1. ordered Mg₀.₂Zn₀.₈Cu (space group P4/mmm): r²SCAN computed band gap 0.0 eV
2. GeTaSi₂C₃Sn (space group Cm): r²SCAN-L computed band gap 0.0 eV
3. CoIrGa₂ (space group Fm-3m): r²SCAN computed band gap 0.0 eV
4. Fe₄Co₅ (space group I4/mmm), at the lattice parameters of Fe₄Pd₅: HISS (remark: doubtful: it relaxed to a cell whose proportions differ from the given one's by over 8%) computed band gap 0.0 eV
5. TaAu (space group Pmmn): LDA computed band gap 0.0 eV
6. Heusler Ru₂VGa: r²SCAN computed band gap 0.0 eV
7. Ge2SeS (space group Pmn21): rev-vdW-DF2 computed band gap 0.4 eV [experimental value: Ge2SeS (alloy, Pnma): band gap 1.38 eV (polarised absorption and photoreflectance)]
8. LaFI2, sheet, two layers, parallel, I over I: LDA computed band gap 2.7 eV